First-principles data

At the r2SCAN meta-GGA level, antiperovskite Ca3PbO (Pm-3m, no. 221) shows a compression modulus of 58 GPa.
According to r2SCAN meta-GGA, orthorhombic TiNbP (Pnma, no. 62) has a compression modulus of 193 GPa.
At the r2SCAN meta-GGA level, orthorhombic ScPdGa (Pnma, no. 62) shows a compression modulus of 115 GPa.
According to r²SCAN+U+rVV10, CaMn5Cl12 (C2/m) has a compression modulus of 23 GPa.
According to GGA-PBEsol, monoclinic ordered CsRhSe1.5S0.5 (Cm, no. 8) has a compression modulus of 61 GPa.
According to r2SCAN meta-GGA, cubic ScHfCuGa (F-43m, no. 216) has a compression modulus of 112 GPa.
At the r2SCAN meta-GGA level, orthorhombic ordered Cs0.5Rb0.5C (Pnma, no. 62) shows a compression modulus of 18 GPa.
According to r2SCAN meta-GGA, orthorhombic Tb2PtCu (Pmc21, no. 26) has a compression modulus of 93 GPa.
At the MACE-MPA-0 (machine-learned potential) level, hexagonal PuRu2 (P63/mmc, no. 194) shows a compression modulus of 164 GPa.
At the GGA-PBEsol level, cubic ordered Al0.875In0.125 (Fm-3m, no. 225) shows a compression modulus of 73 GPa.
At the r2SCAN meta-GGA level, orthorhombic Sc3InO2 (Pmmn, no. 59) shows a compression modulus of 80 GPa.
At the r2SCAN meta-GGA level, tetragonal Ti2MnGe2 (P4/mbm, no. 127) shows a compression modulus of 122 GPa.
As measured, Bi2O3 (P21/c) has a bulk modulus of 85.4 GPa (alpha, monoclinic, powder, 300 K, high-pressure synchrotron XRD). At the r²SCAN+rVV10 level, alpha-Bi2O3 shows a compression modulus of 68 GPa.
At the r²SCAN+U level, triclinic Sr16Co7PtMo8O48 (P-1, no. 2) shows a compression modulus of 141 GPa.
According to GGA-PBEsol, Sr3Nb4O8Te (P21/m) has a compression modulus of 117 GPa.
At the SevenNet-l3i5 (machine-learned potential) level, tetragonal ZrNi2Si2 (I4/mmm, no. 139) shows a compression modulus of 183 GPa.